Calculated properties

monoclinic UHg3Se2F6 (space group C2/m, #12) was studied in r²SCAN+rVV10, where its energy above the convex hull equals 39 meV per atom, its cohesive energy of the solid equals 3.76 eV per atom, its theoretical density equals 7.57 g/cc and its spin-orbit-corrected formation energy per atom equals -2.190 eV per atom.
Within r²SCAN+U, TaWO$_{5}$ (space group C2/c, monoclinic) (remark: Two compounds that might be among its lowest competing phases, W8O21 (from the Materials Project, space group Pbam, with 116 atoms in its primitive cell) and W25O73 (from the Materials Project, space group P2/c, with 196 atoms in its primitive cell), went uncalculated, so the energy above the hull may be too low) is found to have an energy above the convex hull of 29 meV per atom.
Within DFT (r2SCAN), KPH$_{2}$S$_{2}$ (space group C2/c, monoclinic) is found to have an energy above the convex hull of 0.0 meV per atom, a cohesive energy of the solid of 3.09 eV per atom and a theoretical density of 1.70 g/cc.
Within DFT (r2SCAN), InGa$_{2}$CrSe$_{6}$ (space group C2/c, monoclinic) is found to have an energy above the convex hull of 83 meV per atom, a cohesive energy of the solid of 3.34 eV per atom and a theoretical density of 5.45 g/cc.
RbTl$_{2}$BrF$_{2}$ (space group P2$_{1}$/m, monoclinic) was studied in r²SCAN+rVV10, where its energy above the convex hull equals 18 meV per atom, its cohesive energy of the solid equals 3.37 eV per atom, its theoretical density equals 6.34 g/cc and its spin-orbit-corrected formation energy per atom equals -1.850 eV per atom.
Within r²SCAN+rVV10, CsTl$_{2}$NbO$_{4}$ (space group Pmn2$_{1}$, orthorhombic) is found to have an energy above the convex hull of 70 meV per atom, a cohesive energy of the solid of 4.88 eV per atom, a theoretical density of 6.21 g/cc and a spin-orbit-corrected formation energy per atom of -1.884 eV per atom.
Within r²SCAN+rVV10, C$_{30}$H$_{18}$O$_{6}$ (space group P$\bar{1}$, triclinic) is found to have an energy above the convex hull of 328 meV per atom, a cohesive energy of the solid of 5.44 eV per atom and a theoretical density of 1.51 g/cc.
BiP$_{3}$O$_{9}$ (space group P2$_{1}$/c, monoclinic) was studied in DFT (r2SCAN), where its energy above the convex hull equals 0.0 meV per atom, its cohesive energy of the solid equals 5.09 eV per atom, its theoretical density equals 4.31 g/cc and its spin-orbit-corrected formation energy per atom equals -2.119 eV per atom.